Simulation summary

omega-phase titanium / AM05 / volume 16.4 Å³/atom [experiment: Ti (P63/mmc): volume = 17.66 Å³/atom (diffraction)]
Cs2NiAs2 in Pnma / r2SCAN / volume 33.5 Å³/atom
NiCu2 in Immm / PBEsol / volume 11.0 Å³/atom
KSmSn in P4/nmm / r2SCAN / volume 41.7 Å³/atom
MoAg4Zn5 in P4/mmm / r2SCAN / volume 15.3 Å³/atom
Ca2PbMoO6 in P21 / r2SCAN / volume 13.5 Å³/atom
CdPbF4 in P4/mmm / PBE / volume 15.7 Å³/atom
Mn2OSe in I-42d / r2SCAN+rVV10 / volume 17.2 Å³/atom
Co2AsO3(AsO4) in P1 / r2SCAN+U / volume 12.3 Å³/atom [experiment: Co2AsO3(AsO4) (P-1): volume = 11.81 Å³/atom (295 K, diffraction)]
Li3Cu2P2 in P-4m2 / r2SCAN / volume 12.7 Å³/atom
KHfTiN3 in I4mm / r2SCAN / volume 14.0 Å³/atom
Li2SO4 (lithium sulfate) in Fd-3m / r2SCAN / volume 8.8 Å³/atom [experiment: Li2SO4 (P21/c): volume = 11.70 Å³/atom (diffraction)]
LuCl2F in P63/mmc / r2SCAN+rVV10 / volume 20.4 Å³/atom
LaBiSb in Cmcm / r2SCAN / volume 31.3 Å³/atom
CdMn2O3 in Imm2 / r2SCAN+U / volume 14.2 Å³/atom
AlSb in F-43m / PBEsol / volume 29.3 Å³/atom [experiment: volume = 28.86 Å³/atom (diffraction)]
Hg3B2F7 in R-3m / r2SCAN+rVV10 / volume 15.4 Å³/atom
LiScZr2Se6 in P-31m / r2SCAN+rVV10 / volume 23.9 Å³/atom
TiMoN2 in P-6m2 / LDA / volume 9.4 Å³/atom
Pb2SnS3 in P-3m1 / PET-OMAD-S (machine-learned potential) / volume 25.0 Å³/atom
vacancy-ordered double perovskite cesium hexachlorostannate / HSEsol / volume 31.2 Å³/atom [experiment: volume = 30.97 Å³/atom (diffraction)]
Ni3GaC in Pm-3m / r2SCAN / volume 10.5 Å³/atom
cubic K3Sb in Fm-3m / PET-OMAD-S (machine-learned potential) / volume 36.8 Å³/atom [experiment: volume = 38.29 Å³/atom (diffraction)]
rutile-type ruthenium dioxide, -1% [001] uniaxial strain / WC / volume 10.4 Å³/atom [experiment: unstrained RuO2 (P42/mnm): volume = 10.46 Å³/atom (diffraction)]